Computed values

compound	space group	case	theory	remark	highest-frequency Γ mode without LO–TO splitting [cm^-1]	experiment
LuNaS₂	R3̄m	+3% (0001) biaxial strain	DFT (r2SCAN)	without LO-TO splitting	275	-
PtBaSi₃	I4mm	-	SevenNet-l3i5 (machine-learned potential)	without LO-TO splitting	313	-
Li6BeZrF12	I41/amd	-	DFT (r2SCAN)	has imaginary modes; without LO-TO splitting	848	-
Mg2NbO3	P-3m1	-	PET-OMat-S (machine-learned potential)	without LO-TO splitting	660	-
Al₅In₂As₄P₃	R3m	-	DFT-PBEsol	without LO-TO splitting	441	-
PtWZr₆	I4/mmm	-	hybrid DFT (HSE06)	without LO-TO splitting	211	-
Eu5Si3H	I422	-	DFT (r2SCAN)	without LO-TO splitting	869	-
Ni₂ReTi₃	P4/mmm	+3% [100] uniaxial strain, lateral dimensions fixed	DFT-PBEsol	without LO-TO splitting	301	-
AlAgCo	P3m1	-	DFT-PBEsol	without LO-TO splitting	335	-
Na3RhCl6	P-31c	-	DFT (r2SCAN)	without LO-TO splitting	323	-
Al₄Ti₂Ta	I4/mmm	-	DFT-PBEsol	without LO-TO splitting	446	-
WBaO₄	I4₁/amd	-	DFT-PBEsol	without LO-TO splitting	940	WBaO4 (scheelite, I41/a): highest zone-centre phonon 926 cm⁻¹ (single crystal, 300 K, Raman scattering)
MgTiCuZn	F-43m	-	hybrid DFT (HSE06)	without LO-TO splitting	286	-
Ti₇ZrBa₈O₂₄	I4mm	-	r2SCANh	without LO-TO splitting	817	-
VMoFe2	P4/mmm	-	DFT-PBEsol	without LO-TO splitting	291	-
In₃PtBa	I4mm	-	SevenNet-l3i5 (machine-learned potential)	without LO-TO splitting	135	-
BaSe₂S	P4̄2₁m	-	PET-OMat-S (machine-learned potential)	without LO-TO splitting	348	-
In3SbS6	P21/m	-	r2SCAN+rVV10	has imaginary modes; without LO-TO splitting	358	-
KNiF2Cl2	P4/mmm	on the lattice of KTiF2Cl2	PET-OMat-S (machine-learned potential)	without LO-TO splitting	412	-
high-temperature Ru₂Ge₃	-	pressurized to 3 GPa	DFT (r2SCAN)	without LO-TO splitting	334	-
β-MoGe₂	-	-3.6% [100] uniaxial strain, lateral dimensions fixed	DFT (r2SCAN)	without LO-TO splitting	272	-
TaZrHfTe₆	Cm	-	rVV10	without LO-TO splitting	200	-
Au₃Sc	Pmmn	-	PET-OMat-S (machine-learned potential)	without LO-TO splitting	202	-
Cs2NaGaF6	Fm-3m	-	hybrid DFT (HSE06)	without LO-TO splitting	495	-
Bi₂Mg₂NaK	P4mm	-	hybrid DFT (HSE06)	without LO-TO splitting	258	-
Ni₃Rh₂	Immm	-1% (100) biaxial strain	SevenNet-l3i5 (machine-learned potential)	without LO-TO splitting	246	-
Sn₂PdY	P4/nmm	-	PET-OMat-S (machine-learned potential)	without LO-TO splitting	170	-
HgCd6Te7	I-4m2	-	Stillinger-Weber (force field)	without LO-TO splitting	203	-
NiBa₃	Cmmm	-	MACE-MPA-0 (machine-learned potential)	without LO-TO splitting	115	-
Bi₂La₃Se	Immm	-	DFT-PBEsol	without LO-TO splitting	146	-
Ba2Sr(BO3)2	R-3m	-	DFT (r2SCAN)	without LO-TO splitting	1226	-
Cr₄FeCuS₈	F4̄3m	-	r2SCAN+U	without LO-TO splitting	381	-